Calculated properties

orthorhombic CaGe2O5 | a hybrid's calculation of manganese's light (HSE06 ΔSCF on r2SCAN+U's structure, scaled to measurement) | energy of Mn²⁺'s emission: 2.36 eV
MgCdBr4 (R-3m), ion: Mn2+ | a hybrid's calculation of manganese's light (HSE06 ΔSCF on r2SCAN+U's structure, scaled to measurement) | energy of Mn²⁺'s emission: 1.887 eV
CaTeO4 (Pbcn) | a hybrid's calculation of manganese's light (HSE06 ΔSCF on r2SCAN+U's structure, scaled to measurement) | energy of Mn²⁺'s emission: 2.242 eV
CaYGaO4 (Pnma) | a hybrid's calculation of manganese's light (HSE06 ΔSCF on r2SCAN+U's structure, scaled to measurement) | energy of Mn²⁺'s emission: 2.1 eV
Ca6GeO8 (Fm-3m) | a hybrid's calculation of manganese's light (HSE06 ΔSCF on r2SCAN+U's structure, scaled to measurement) | energy of Mn²⁺'s emission: 1.989 eV
RbMgBO3 (P213) | a hybrid's calculation of manganese's light (HSE06 ΔSCF on r2SCAN+U's structure, scaled to measurement) | energy of Mn²⁺'s emission: 2.01 eV
ilmenite-type ZnGeO3 (R-3) | a hybrid's calculation of manganese's light (HSE06 ΔSCF on r2SCAN+U's structure, scaled to measurement) | energy of Mn²⁺'s emission: 1.919 eV
Ca4ZnO5 (I4) | a hybrid's calculation of manganese's light (HSE06 ΔSCF on r2SCAN+U's structure, scaled to measurement) | energy of Mn²⁺'s emission: 1.814 eV
Mg2GeSe4 (Pnma) | a hybrid's calculation of manganese's light (HSE06 ΔSCF on r2SCAN+U's structure, scaled to measurement) | energy of Mn²⁺'s emission: 1.77 eV
CaTiO3 (R-3) | a hybrid's calculation of manganese's light (HSE06 ΔSCF on r2SCAN+U's structure, scaled to measurement) | energy of Mn²⁺'s emission: 2.001 eV
Mg3CdSe4 (P-43m) | a hybrid's calculation of manganese's light (HSE06 ΔSCF on r2SCAN+U's structure, scaled to measurement) | energy of Mn²⁺'s emission: 2.21 eV
CaYO(BO3) (Pnma) | a hybrid's calculation of manganese's light (HSE06 ΔSCF on r2SCAN+U's structure, scaled to measurement) | energy of Mn²⁺'s emission: 1.999 eV
double perovskite La2MgGeO6 | a hybrid's calculation of manganese's light (HSE06 ΔSCF on r2SCAN+U's structure, scaled to measurement) | energy of Mn²⁺'s emission: 1.586 eV